Simulation summary

Compound; Symmetry; Case; Functional; Volume [Å³/atom]; experiment
zinc-blende cadmium(II) sulfide; -; +1.2% [111] uniaxial strain; Stillinger-Weber (force field); 25.0; unstrained CdS (F-43m): volume = 24.81 Å³/atom (diffraction)
B3 aluminium arsenide; -; -1.6% (110) biaxial strain; DFT-r2SCAN; 22.4; unstrained AlAs (F-43m): volume = 22.67 Å³/atom (diffraction)
EuIr2B2; Fddd; -; DFT-r2SCAN; 15.0; volume = 14.99 Å³/atom (diffraction)
CoNiSn; P6_3/mmc, No. 194; -; DFT-r2SCAN; 13.8; volume = 12.76 Å³/atom (diffraction)
MgZn3S4; P-43m; -; PET-OMAD-S (machine-learned potential); 20.0; -
chalcopyrite CdGeP2; I-42d; -; DFT-PBEsol; 22.2; volume = 22.15 Å³/atom (diffraction)
Ba2Ir4B; Imm2, No. 44; spin polarization neglected; DFT-r2SCAN; 20.3; -
InAl3Sb2As2; P-4m2; -; DFT-r2SCAN; 27.5; -
LaGa2Si2; R-3m, No. 166; -; DFT-r2SCAN; 22.2; -
ReB; Cmcm, No. 63; -; DFT-r2SCAN; 10.0; -
CaYO(BO3); R32, No. 155; -; DFT-r2SCAN; 12.1; -
lithium tetrahydroborate; I-4, No. 82; -; DFT-r2SCAN; 8.4; -